Computed values

| formula | symmetry | case | measured | functional | remark | result |
|---|---|---|---|---|---|---|
| hexagonal CrSi2 | - | - | electronic permittivity = 30 (optical reflectivity); CrSi2 (P6222): refractive index = 2.732 (at 619.9 nm, polycrystalline film) | HSE06 hybrid DFT | - | electronic contribution to the dielectric constant 23.5; refractive index 4.85; optical birefringence 0.462; below-bandgap Fresnel reflectance 0.433; electronic polarizability 7.32 Å³ per formula unit |
| Sc3Ti3Ru2Al4 | I4/mmm | +6.75% shear strain between [100] and [001] | - | r2SCAN meta-GGA | - | density of states within about 0.4 eV of the Fermi energy 0.706 states/eV per atom; energy relative to the unstrained structure 20.12 meV per atom; shear stress component 5.824 GPa |
| CaAu2O4 | I41/a | - | - | HSE06 hybrid DFT | - | theoretical E_gap 3.44 eV |
| Ba2Sr2Pt2AuZn | P-6m2 | 2 + 2 superlattice | - | HSE06 hybrid DFT | - | density of states within about 0.4 eV of the Fermi energy 0.526 states/eV per atom |
| BaNb2O6 | Pmma | - | BaNb2O6 (C2221): band gap = 3.77 eV (powder, diffuse reflectance) | HSE06 hybrid DFT | - | theoretical E_gap 3.27 eV |
| Ca3Hf2ZrAs6 | C2/m | - | - | r2SCAN meta-GGA | - | bare intraband plasma frequency ħω_p 2.08 eV; minimum Drude plasma frequency over polarization directions 1.76 eV; lowest-energy plasmon 16.75 eV; solar absorptance of an opaque sample 58 %; luminous transmittance of a 10 nm thick film 40 %; hyperbolic bandwidth 0.00 eV |
| Ba2In5P5 | Pnma | hydrogen interstitial, defect formation energy minimized over growth conditions | - | r²SCAN+rVV10 with HSE06 band edges | further charges may be stable | E_form (EF at midgap) 0.83 eV |
| Ca2SnO4 | Imma | Li on Ca's site, site 4e at 0 0.25 0.61 | - | r²SCAN with HSE06 band edges | further charges may be stable | ZPL energy for electron capture by the 0 charge state 2.63 eV; reorganisation energy λ for electron capture by a centre of charge 0 1.13 eV; mean energy of the phonons coupled to electron capture by a center of charge 0 52 meV; Huang–Rhys factor (lower bound) for electron capture in the 0 charge state 21.5; classical barrier for nonradiative electron capture in the 0 charge state 0.50 eV; peak photon energy emitted if electron capture by the 0 charge state is radiative 1.50 eV |
| Pb2SnC6N3H24I7Br2 | P1 | - | - | optB86b-vdW | - | total magnetic moment per atom 0.00 μB per atom |
| ZrSe2S | P21/m | - | - | r²SCAN+rVV10 | - | average net Bader charge per Zr atom 2.05 e; average net Bader charge per Se atom -0.45 e; average net Bader charge per S atom -1.15 e |
| PtGe | C2/m | - | - | r2SCAN meta-GGA | - | per-atom electron population of the occupied Pt(5d) states 9.0; mean energy of the filled platinum 5d states measured from the Fermi level -3.84 eV; per-atom electron population of the occupied Ge(4s) states 1.5; mean energy of the filled germanium 4s states measured from the Fermi level -8.99 eV; per-atom electron population of the occupied Ge(4p) states 2.6; mean energy of the filled germanium 4p states measured from the Fermi level -4.33 eV |
| KLiCdO2 | C2/m | - | - | r2SCAN meta-GGA | without LO-TO splitting | ω_max(Γ) 520 cm-1 |
| MgHfO3 | Pc | - | - | r2SCAN meta-GGA | - | cell volume per atom 11.4 Å^3/atom |
| Mg2Pt3O8 | C2/m | - | - | r²SCAN + SOC | - | thermoelectric power of the undoped crystal along its lowest-resistivity direction at 900 K -563 μV/K; Seebeck coefficient α without doping (second most conductive axis, T = 900 K) -194 μV/K; undoped Seebeck coefficient along the third-best conducting direction at 900 K -168 μV/K |
| SrCuScS3 | Cmcm | - | - | r2SCAN meta-GGA | - | ⟨ħω_LO⟩ 36 meV |
| TaNbBeB | Amm2 | - | - | r2SCAN meta-GGA | - | L* 76; a* coordinate in CIELAB color space 0.00; b* 4; metric chroma C*ab 4 |
| Mn5GaSe8 | F-43m | - | - | r2SCAN meta-GGA | - | average on-site force constant of Mn 101 N/m; average on-site force constant of Ga 108 N/m; average on-site force constant of Se 95 N/m |
| TaV6Ru5 | Immm | - | - | r²SCAN + SOC | - | Ta orbital magnetic moment (spin quantization axis along b) -0.010 μB; orbital magnetic moment of tantalum with spins along c -0.009 μB |
| RbSbF6 | R-3 | - | - | r2SCAN meta-GGA | - | incompressibility 18 GPa |
| CaRh3GaSn | P-6m2 | - | - | r2SCAN meta-GGA | - | 450 nm reflectance 52 %; 550 nm reflectance 65 %; 633 nm reflectance 65 %; 650 nm reflectance 64 % |
| Co2CrGa | Fm-3m | - | - | r2SCAN meta-GGA | - | absorption cross section per particle volume (C_abs/V) for a small sphere immersed in water, 400 to 700 nm 6.5 μm²/μm³; absorption cross section per particle volume (C_abs/V) for a small sphere immersed in water, 700 to 1350 nm 4.4 μm²/μm³ |
| Tl2TeI2Cl4 | I4/m | - | - | r2SCAN meta-GGA | - | r2SCAN Eg w/o SOC 1.99 eV |
| ordered Sc0.2In0.4Ga0.4N | R3m | - | - | DFT (PBEsol) | doubtful | ⟨ε∞⟩ 7.591; orientationally averaged refractive index in the long-wavelength limit 2.755 |
| SiSe2 | P21/c | native silicon interstitial | - | r²SCAN+rVV10 with HSE06 band edges | - | ZPL energy for electron capture by the +1 charge state 2.16 eV; reorganisation energy λ for electron capture by a centre of charge +1 0.52 eV; mean energy of the phonons coupled to electron capture by a center of charge +1 31 meV; Huang–Rhys factor (lower bound) for electron capture in the +1 charge state 16.4; classical barrier for nonradiative electron capture in the +1 charge state 1.31 eV; peak photon energy emitted if electron capture by the +1 charge state is radiative 1.65 eV |